Within r2SCAN+rVV10 and r2SCAN, AuPS4 (No. 2) is found to have a strongest infrared line of 583 cm-1, a strongest infrared line's intensity of 988 km/mol, a total infrared intensity of 1978 km/mol and a highest polar longitudinal frequency of 619 cm-1. Within r2SCAN+rVV10, the potassium yttrium neptunium sulfide K2YNpS4 (No. 10) is found to have a cohesive energy of 4.97 eV/atom and a density of 4.21 g/cm³. Within r2SCAN, CoAl5(BO3)6 (No. 147) is found to have a volume of 7.9 Å³/atom. Within r2SCAN, LaCo2B2C (No. 139) is found to have a field gradient Vzz (La) of 11.9 ×10²¹ V/m², a field gradient's asymmetry (La) of 0.00, a quadrupole coupling size (La) of 59.1 MHz, a highest NQR line (La) of 12.7 MHz, a field gradient Vzz (Co) of 4.86 ×10²¹ V/m² and a field gradient's asymmetry (Co) of 0.00. AuU(PO4)2 (No. 12) was studied in r2SCAN+U shifted to the HSE06 gap, where its refractive index at long wavelengths equals 1.78, its electronic permittivity equals 3.16, its refractive index at 589 nm equals 1.87, its birefringence at long wavelengths equals 0.086, its birefringence at 589 nm equals 0.160 and its onset of direct absorption at 1 per μm equals 2.62 eV. Within r2SCAN+D3(BJ)-ATM+SOC, intermetallic BaMgIn3 (No. 119) (biaxially strained by +1% in the (001) plane, cell otherwise fixed) is found to have a density of states within about 0.2 eV of the Fermi level of 0.317 states/eV per atom, an energy relative to the unstrained cell of 1.773 meV/atom and a mean in-plane stress, positive in tension of 0.919 GPa. Ta5CdS12 (P-62m) (close pair) was studied in rVV10 (remark: doubtful: the cells may differ in a second way, such as a distortion that only some of them made, so their differences needn't come from the stated change), where its interaction energy of the pair (negative for attraction) equals 0.433 eV. Within r2SCAN+rVV10, AgW2O2F9 (No. 13) is found to have a bulk modulus of 25 GPa. Within optB88-vdW, intermetallic V2Ni (No. 164) is found to have a density of states within about 0.2 eV of the Fermi level of 1.538 states/eV per atom. Within LDA, hexagonal lithium peroxide (No. 194) (remark: without LO-TO splitting) is found to have a highest zone-center phonon of 850 cm-1. In the lab, it shows a highest zone-centre phonon of 788 cm⁻¹ (powder, Raman). the calcium rhodium aluminum silicide Ca3RhAl3Si2 (No. 189) was studied in r2SCAN, where its elastic constant (C11) equals 116 GPa, its elastic constant (C12) equals 51.4 GPa, its elastic constant (C13) equals 52.0 GPa, its elastic constant (C33) equals 149 GPa and its elastic constant (C44) equals 66.8 GPa. Within r2SCAN+rVV10, a film of Lu2O3(100) [Ia-3] on SiO2(001) [P4_12_12] is found to have a shortest distance across of 1.61 Å.